Computed values

| crystal | space group | functional | result | experimental value |
|---|---|---|---|---|
| Tl2MoI6 | R-3 | r2SCAN+U+rVV10 | E above hull 51 meV per atom; total DOS at the Fermi energy 0.69 per eV per atom; bare Sommerfeld coefficient 14.67 mJ/(mol K²); theoretical density 6.15 g/cm³; formation energy per atom including spin-orbit coupling -0.458 eV/atom | - |
| Tl2SrO4 | Pnma | DFT (r2SCAN) | lattice vibrational entropy at 50 K 20.3 J/(mol K); lattice vibrational entropy at 100 K 61.6 J/(mol K); lattice vibrational entropy at 200 K 136.5 J/(mol K); lattice vibrational entropy at 298 K 193.9 J/(mol K); lattice vibrational entropy at 600 K 306.6 J/(mol K); lattice vibrational entropy at 1000 K 394.1 J/(mol K) | - |
| Ir8In | I4/mmm | DFT (r2SCAN) | E above hull 121 meV per atom; energy of cohesion 6.53 eV/atom; total DOS at the Fermi energy 1.11 per eV per atom; bare Sommerfeld coefficient 23.49 mJ/(mol K²); theoretical density 20.59 g/cm³; formation energy per atom including spin-orbit coupling 0.064 eV/atom | - |
| Hf2Ni2Al | P4/mbm | DFT (r2SCAN) | E above hull 17 meV per atom; energy of cohesion 5.71 eV/atom; total DOS at the Fermi energy 0.58 per eV per atom; bare Sommerfeld coefficient 6.80 mJ/(mol K²); theoretical density 10.54 g/cm³; formation energy per atom including spin-orbit coupling -0.592 eV/atom | - |
| Zr2TiNi3PdAs4 | Pm | DFT (r2SCAN) | E above hull 43 meV per atom; energy of cohesion 4.96 eV/atom; total DOS at the Fermi energy 0.18 per eV per atom; bare Sommerfeld coefficient 4.6 mJ/(mol K²); theoretical density 7.58 g/cm³ | - |
| BiGaO3 | Pcca | r2SCAN, harmonic | high-to-low edge ratio of the lowest-lying vibrational band gap at the r2SCAN level (1 if no gap opens) 1.08; zero-point energy (r2SCAN) 59.0 meV per atom; r2SCAN vibrational entropy at 298 K 120.0 J/(mol K) | - |
| rubidium chloride (RbCl) | R3m | DFT (r2SCAN) | lowest optical phonon frequency at Γ (imaginary shown as negative) 62.28 cm⁻¹; average linear thermal expansion coefficient at 300 K 34.29 ppm/K; linear thermal expansion coefficient perpendicular to the c axis at 300 K 34.44 ppm/K; linear expansion coefficient α∥c at 300 K 33.99 ppm/K; thermodynamic Grüneisen parameter γth at 300 K 1.502; isobaric heat capacity at 300 K 51.22 J/(mol K) | RbCl (Fm-3m): linear thermal expansion coefficient = 38.13 10⁻⁶/K (powder, 293 to 463 K, X-ray diffraction), linear thermal expansion coefficient = 36 10⁻⁶/K (300 K), heat capacity = 52.3 J/(mol K) (298.15 K); RbCl (rock salt, Fm-3m): Grüneisen parameter = 1.439 (298 K) |
| TiSn2Se6 | P-31m | PBEsol+DMFT | electronic specific-heat coefficient γ 2.070 mJ/(mol K²) | - |
| V5CoRu6 | Cmmm | DFT (r2SCAN) | E above hull 29 meV per atom; energy of cohesion 5.75 eV/atom; total DOS at the Fermi energy 0.75 per eV per atom; bare Sommerfeld coefficient 21.1 mJ/(mol K²); theoretical density 9.59 g/cm³ | - |
| CaCu6O8 | Fm-3m | DFT (r2SCAN) | lattice vibrational entropy at 50 K 14 J/(mol K); lattice vibrational entropy at 100 K 58 J/(mol K); lattice vibrational entropy at 200 K 174 J/(mol K); lattice vibrational entropy at 298 K 278 J/(mol K); lattice vibrational entropy at 600 K 506 J/(mol K); lattice vibrational entropy at 1000 K 688 J/(mol K) | - |
| MoAsP | C2/m | PET-OMAD-S (machine-learned potential) | lowest optical phonon frequency at Γ (imaginary shown as negative) 136.4 cm⁻¹; average linear thermal expansion coefficient at 300 K 8.131 ppm/K; thermodynamic Grüneisen parameter γth at 300 K 1.593; isobaric heat capacity at 300 K 67.95 J/(mol K); absolute entropy at 298.15 K 76.83 J/(mol K) | - |
| hafnium dioxide (HfO2) | Pbca | DFT (r2SCAN) | CV,m at 50 K 8.1 J/(mol K); CV,m at 100 K 22.5 J/(mol K); CV,m at 200 K 44.1 J/(mol K); CV,m at 298 K 56.4 J/(mol K); CV,m at 600 K 69.0 J/(mol K); CV,m at 1000 K 72.6 J/(mol K) | HfO2 (phase not stated): heat capacity = 60.3 J/(mol K) (298 K) |